First-principles data

Calculations on BiCuO8W2 (P1) (biaxial ε_∥ = +1%, (001) plane) with DD-r²SCANH yield a theoretical direct band gap of 2.580 eV. Experiment gives unstrained BiCuO8W2 (P1) a smallest direct gap of 1.91 eV (powder, UV-visible absorption).
Calculations on AgPt2Y5 (I4/mcm) with r2SCAN yield a d_NN(Y–Pt) of 2.90 Å and a d_NN(Y–Ag) of 3.29 Å.
With r2SCAN, we obtain for Al2As2Ga2O9 (Pbam) (600 K) an upper cut-off frequency enclosing 50% of the integrated spectral thermal conductivity κ(ω) of 50 cm⁻¹ and an upper cut-off frequency enclosing 90% of the integrated spectral thermal conductivity κ(ω) of 440 cm⁻¹.
Calculations on SrLaAgGe (F-43m) with r2SCAN yield a shear modulus of 26.2 GPa, a modulus of elasticity of 67.0 GPa, a Poisson coefficient of 0.28, a crystal density of 6.11 g/cc, a B of 50.5 GPa and an A_U of 0.02.
With PET-OMat-S (machine-learned potential), we obtain for CrNiF6 (R-3) a softest optical mode frequency at q = 0 (negative if unstable) of 117.8 cm⁻¹.
Calculations on Al2CS (R-3m) with derived from diffusion Monte Carlo on cohesion (with LDA's fixed nodes) and from the RPA on formation and cohesion (on r²SCAN's orbitals) yield a cohesive-energy deficit in the random-phase approximation (RPA) of 0.28 eV per atom.
Calculations on C26H8Br2F14N2O4 (P-1) (at p = 1 GPa) with r²SCAN+D3(BJ) yield a V/N of 11 Å³/atom. In the lab, C26H8Br2F14N2O4 (P-1) at ambient pressure shows a volume of 11.57 Å³/atom (100 K, diffraction).
With r2SCAN, we obtain for HfRuZr4 (C2/m) an elastic stiffness C46 of -9.2 GPa.